r²SCAN+U run on Na₃Li₅Fe₄O₁₂ (space group C2) finished: heat of formation = -1.75 eV atom⁻¹
PET-MAD-S 1.6 (machine-learned potential) run on ScInN₂ (space group R-3m), +3.6% shear strain between [0001] and [1-100] finished: strain energy = 4.316 meV atom⁻¹, σ_shear = 3.247 GPa
DFT (PBE) run on Na2TaSbO6 (space group Fm-3m) finished: cell volume per atom = 12.4 Å^3/atom
PET-MAD-S 1.6+D3(BJ) (machine-learned potential) run on InGaSe2 (space group R3m), sheet, 4 layers finished: cleavage energy E_cl = 0.31 J m⁻²
DFT (r2SCAN) run on HgCd₂ (space group P-3m1), no spin finished: mass density = 10.24 g/cm³, cohesive energy (E_coh) = 0.83 eV atom⁻¹, total DOS at the Fermi energy = 0.35 per eV per atom
EAM (force field) run on TiWAl₆ (space group P4/mmm) (remark: doubtful: it relaxed to a cell whose proportions differ from the given one's by over 8%) finished: softest optical mode frequency at q = 0 (negative if unstable) = 85.05 cm⁻¹
DFT (LDA) run on hcp technetium finished: calculated energy gap = 0.00 eV [lab value: band gap = 0 eV (a metal, no gap)]
DFT (r2SCAN) run on Ba₂Zr₂O₅ (space group P4/mmm) finished: second-highest principal plasma energy divided by the highest = 0.67, imaginary part of the interband dielectric function averaged over 800–2500 nm = 5.9, average C_abs/V of a small sphere in water (λ = 700–1350 nm) = 8.1 μm² per μm³, average C_abs/V of a small sphere in water (λ = 400–700 nm) = 14.3 μm² per μm³